DFT results

formula & symmetry & system & experiment & method & mean atomic volume [Å³ per atom] \\
\hline
AlPtLu$_{2}$ & Amm2, orthorhombic & - & - & hybrid DFT (HSE06) & 23 \\
In$_{2}$NiGd & Cmcm, orthorhombic & - & - & DFT (r2SCAN) & 21 \\
BiCuSr & P$\bar{6}$m2, hexagonal & - & - & r²SCAN+rVV10 & 28 \\
Fr₂RbBiH₂F₄ & #139 & - & - & r²SCANh & 24 \\
AuBa$_{2}$As & Fm$\bar{3}$m, cubic & - & - & SCAN+rVV10 & 31 \\
MgSnSSe & P63mc & - & - & r²SCAN+rVV10 & 26 \\
Ca2Ir2Zn & Immm & - & - & DFT (r2SCAN) & 20 \\
LaO(O2) & Pmmn & - & - & r²SCAN+rVV10 & 14 \\
BiRh$_{2}$La$_{2}$ & P4/mbm, tetragonal & - & - & DFT (r2SCAN) & 24 \\
B27 TiSi & - & - & - & revTPSS & 15 \\
La3Pt5 & C2/m & - & - & DFT (r2SCAN) & 23 \\
PtPdHf$_{10}$ & C2/m, monoclinic & - & - & r²SCAN+SOC & 21 \\
NiWZr$_{2}$ & P4/mmm, tetragonal & - & - & hybrid DFT (HSE06) & 18 \\
IrGe & Pnma, orthorhombic & - & volume = 15.37 Å³/atom (diffraction) & DFT (r2SCAN) & 16 \\
Sn$_{3}$Zr$_{5}$O & P6$_{3}$/mcm, hexagonal & - & - & DFT (r2SCAN) & 20 \\
AuY & Cmcm, orthorhombic & - & AuY (Pm-3m): volume = 22.54 Å³/atom (diffraction) & MS-PBEl & 24 \\
Cd4Te3Se & P-43m & +1.6% biaxial strain in the (001) plane & - & bond-order (force field) & 33 \\
Pt$_{4}$YCa$_{3}$ & I4/mmm, tetragonal & - & - & DFT (r2SCAN) & 21 \\
LaSnSbO₆ & P-31m & - & - & DFT (r2SCAN) & 14 \\
Pb$_{4}$SiGe$_{3}$ & P3m1, trigonal & -1.5% biaxial strain in the (10-10) plane & - & hybrid DFT (HSE06) & 30 \\
Pt2SeS & Fmmm & -1.5% uniaxial strain along [100] & - & hybrid DFT (HSE06) & 20 \\
SnAlSc$_{6}$ & P4/mmm, tetragonal & - & - & DFT (r2SCAN) & 22 \\
Zn$_{3}$CdO$_{4}$ & I$\bar{4}$2m, tetragonal & - & - & DFT (r2SCAN) & 13 \\
perovskite KVF3 & Pm-3m & - & volume = 14.10 Å³/atom (diffraction) & r²SCAN+U & 14 \\